First-principles data

orthorhombic Au2InBi in Pmmm, orthorhombic | HSE | density of states within about 0.2 eV of the Fermi level: 0.382 states/eV per atom | mean Fermi velocity: 11.23 10⁵ m/s
cubic ordered Mg0.125Cd0.875Te in F-43m, cubic, hole trapped by its own lattice distortion | r2SCAN+rVV10 (remark: no self-trapped carrier was found) | trapping energy: 0.00 eV
tetragonal Mg3Au12Ga in P4/mmm, tetragonal | r²SCAN | states at the Fermi level: 0.30 per eV per atom
HP1-silicon disulfide | MACE-MPA-0+D3(BJ) (machine-learned potential) | volume: 23.2 Å³ per atom [lab value: SiS2 (I-42d): volume = 21.34 Å³/atom (diffraction)]
tetragonal SrAu2SnGe in P4/nmm, tetragonal | r²SCAN (remark: metallic, and in good metals electrons carry most of the heat) | bulk over shear modulus: 2.99 | longitudinal sound speed: 3.35 km/s | transverse sound speed: 1.61 km/s | mean sound speed: 1.81 km/s | Debye temperature: 189 K | minimum lattice thermal conductivity: 0.45 W/(m K)
rhombohedral Sr2Pd5Ag12 in R-3m, rhombohedral | r²SCAN | states at the Fermi level per eV per atom of its element (Sr 4d): 0.39 | states at the Fermi level per eV per atom of its element (Pd 4d): 0.33 | states at the Fermi level per eV per atom of its element (Ag 4d): 0.042
amorphous Te0.84As0.08Se0.08 | r2SCAN with HSE06's shift | refractive index at 1550 nm: 4.889
OsGe2 in C2/m | r²SCAN | electrons per atom (filled shells, Os 5d): 7.1 | band centre from the Fermi level (filled shells, Os 5d): -3.55 eV | electrons per atom (filled shells, Ge 4s): 1.4 | band centre from the Fermi level (filled shells, Ge 4s): -9.32 eV | electrons per atom (filled shells, Ge 4p): 2.6 | band centre from the Fermi level (filled shells, Ge 4p): -4.78 eV
monoclinic CdPb2SnS4 in C2/m, monoclinic | PET-OMat-S (machine-learned potential) | bulk modulus: 54 GPa
hexagonal Au2Sb in P63/mmc, hexagonal | r²SCAN | density of states within about 0.2 eV of the Fermi level: 0.315 states/eV per atom | Drude plasma energy (mean over directions): 6.478 eV | Drude plasma energy (in the basal plane): 6.759 eV | Drude plasma energy (along c): 5.876 eV | resistivity times mean free path, ρλ (mean over directions): 12.11 10⁻¹⁶ Ω m² | resistivity times mean free path, ρλ (in the basal plane): 11.48 10⁻¹⁶ Ω m²
monoclinic BaCF in C2/m, monoclinic, (001)-plane biaxial strain: +2.4%, cell clamped out of plane | r²SCAN | lowest optical phonon at the zone centre (negative if imaginary): 54.83 cm⁻¹ | mean electronic relative permittivity: 2.731 | long-wavelength refractive index (mean over directions): 1.653
tetragonal Y6Sc2Mg in P42/mnm, tetragonal | r²SCAN | energy of formation: 0.05 eV per atom
cubic AlP(110) on top of cubic SiC2N4(110) | r2SCAN+rVV10 with HSE06 band edges | valence offset (film less substrate): 1.57 eV | conduction offset (film less substrate): -1.73 eV
monoclinic ZnV2O6(001)/orthorhombic CrSBr(001) | r2SCAN+rVV10 | work of separation: 0.27 J/m² | shortest distance across: 3.23 Å | interface dipole: 0.15 eV
tetragonal Mg14NiVO16 in P4/mmm, tetragonal, at T = 600 K | r2SCAN+U | lattice thermal conductivity within one 100 nm grain (a): 8.6 W/(m K) | lattice thermal conductivity within one 100 nm grain (b): 8.6 W/(m K) | lattice thermal conductivity within one 100 nm grain (c): 9.6 W/(m K)
Ca4PdSn8 in Pmm2 | r²SCAN | states at the Fermi level per eV per atom of its element (Ca 3d): 0.41 | states at the Fermi level per eV per atom of its element (Pd 4d): 0.20 | states at the Fermi level per eV per atom of its element (Sn 5s): 0.061 | states at the Fermi level per eV per atom of its element (Sn 5p): 0.49
tetragonal AgZn2GaO4 in I-42m, tetragonal, hole trapped by its own lattice distortion | r²SCAN | trapping energy: 0.47 eV | level above valence band: 1.15 eV | distortion energy: 0.68 eV | hopping barrier: 0.22 eV
orthorhombic ZrRh in Pnma, orthorhombic | r²SCAN | interband ε2 (0.5 eV): 69 | interband ε2 (0.75 eV): 54 | interband ε2 (1 eV): 38 | interband ε2 (1.25 eV): 27 | interband ε2 (1.5 eV): 23 | interband ε2 (2 eV): 20
hexagonal RhZn2Ga in P63/mmc, hexagonal | PBEsol+DMFT | largest lasting moment of a d shell in the paramagnet: 0.050 μB | largest instantaneous moment of a d shell: 1.061 μB | mass enhancement of the quasiparticles: 1.035
tetragonal ordered Ba0.8Sr0.2Te in I4/mmm, tetragonal | GGA-PBEsol | lowest optical phonon at the zone centre (negative if imaginary): 25.21 cm⁻¹ | mean electronic relative permittivity: 6.256 | long-wavelength refractive index (mean over directions): 2.501
orthorhombic CuInPoSe in I212121, orthorhombic | r2SCAN+rVV10 | energy of formation: -0.29 eV per atom
rhombohedral ordered Cd0.25Mg0.75Se in R-3m, rhombohedral | DD-RSH-CAM | theoretical band gap: 2.21 eV
Ti2TlC MAX phase | HSE06 + spin-orbit coupling | undoped Seebeck coefficient with scattering by density of states (300 K): 4 μV/K | undoped Seebeck coefficient with scattering by density of states (600 K): 6 μV/K
BiInO3 in Pna21, Cl on O's site, site 4a at 0.17 0.16 0.23 | r2SCAN with HSE06 band edges | unpaired electrons (charge +1): 0.00 | unpaired electrons (charge 0): 1 | unpaired electrons (charge -1): 0.00